Calculated properties

tetragonal SbBO4 (I-4, no. 82) by r²SCAN -> density 4.13 g cm⁻³, cohesive energy (E_coh) 5.08 eV atom⁻¹
trigonal CuI (copper monoiodide) (P3m1, no. 156) by r²SCAN+D3 -> formation energy per atom -0.2 eV atom⁻¹; vs measured: CuI (F-43m): formation enthalpy -0.351 eV/atom (298.15 K)
rhombohedral RhSiTe3 (R-3, no. 148) by r²SCAN+rVV10 -> density 6.45 g cm⁻³, E_hull (compound itself excluded from the hull) 31 meV atom⁻¹, cohesive energy (E_coh) 3.95 eV atom⁻¹
cubic Zn4Li4As3P (P-43m, no. 215) by PET-OMAD-S (machine-learned potential) -> transverse acoustic velocity v_T in polycrystalline form 3.103 km s⁻¹, elastic Debye temperature θ_D 401.1 K
monoclinic CaScO4B (P21/m, no. 11) by r²SCAN -> calculated smallest direct band-gap energy E_g,dir 4.86 eV
tetragonal cesium manganese fluoride (Cs8Mn3F16) (P4/mmm, no. 123) by r²SCAN+U -> volume per atom 21 Å3/atom
α-P3N5 (C2/c) by r²SCAN -> formation energy per atom -0.4 eV atom⁻¹; vs measured: P3N5 (phase not stated): formation enthalpy -298 kJ/mol, or -0.386 eV/atom
rhombohedral Ac2Te2Se (R-3m, no. 166) by r²SCAN+rVV10 -> density 6.43 g cm⁻³, E_hull (compound itself excluded from the hull) 238 meV atom⁻¹, cohesive energy (E_coh) 4.92 eV atom⁻¹
In2(NO2)Cl5 (C2) by HSE06 -> calculated energy gap 4.5 eV
tetragonal barium zinc fluoride (Ba2ZnF6) (I4/mmm, no. 139) by r²SCAN -> total magnetic moment per atom 0.0 μ_B/atom
tetragonal sodium platinum hydride (NaPt2H6) (P4/mmm, no. 123) by isotropic Eliashberg theory in r²SCAN -> isotropic Eliashberg T_c 0.2 K
Hf (Im-3m) by optB86b-vdW -> volume per atom 22 Å3/atom; vs measured: Hf (P63/mmc): volume 22.38 Å³/atom (diffraction)
tetragonal BaPd2In2 intermetallic (P4/nmm, no. 129), wavelength: 532, thickness: 10 by PBEsol -> minimum plasma frequency over polarization directions 3.12 eV, 532 nm reflectivity 61 %, plasmonic quality factor −ε_1/ε_2 at 532 nm 0.94, L* 83, a* (redness/greenness) 0.00, yellowness (b*) 20
orthorhombic RbH2AsO4 by r²SCAN -> volume per atom 14 Å3/atom
tetragonal rubidium actinium tin oxide (RbAcSnO4) (I4mm, no. 107) by r²SCANh -> calculated smallest direct band-gap energy E_g,dir 4.71 eV, density 7.47 g cm⁻³, E_hull (compound itself excluded from the hull) 24 meV atom⁻¹
rhombohedral ordered Ga0.5Al0.5N (R3m, no. 160) by PET-MAD-S 1.6 (machine-learned potential) -> volume per atom 11 Å3/atom
Y2MoCrO7 (Imma) by PBE+U -> total magnetic moment per atom 0.4 μ_B/atom
tetragonal cesium actinium rhodium arsenide (CsAcRh4As4) (P4/mmm, no. 123) by r²SCAN+rVV10 -> calculated energy gap 0.0 eV
KLiMn2As2 (P4/nmm) by r²SCAN -> density 3.95 g cm⁻³, E_hull (compound itself excluded from the hull) -23 meV atom⁻¹, cohesive energy (E_coh) 3.14 eV atom⁻¹
orthorhombic potassium manganese sulfide (K2Mn3S4) (C222, no. 21) by r²SCAN -> bipolar splitting 0.33 eV
CrAsO3 (Pnma) by r²SCAN+rVV10 -> density 5.58 g cm⁻³, E_hull (compound itself excluded from the hull) 130 meV atom⁻¹, cohesive energy (E_coh) 4.84 eV atom⁻¹
cubic ScRh3 intermetallic (Pm-3m, no. 221) by PBEsol with the coupling to phonons -> electronic heat capacity coefficient γ_el 12.60 mJ/(mol K²)
monoclinic sodium lithium bismuth oxide (Na2LiBiO4) (P2/c, no. 13) by r²SCAN -> G 46 GPa, tensile modulus 114 GPa
monoclinic Al2O4 (C2/m, no. 12) by HSE06 -> high-frequency relative permittivity 2.84, frequency of the lowest Γ-point optical mode 257 cm-1, maximum phonon frequency ω_max at Γ (with NAC) 1099 cm-1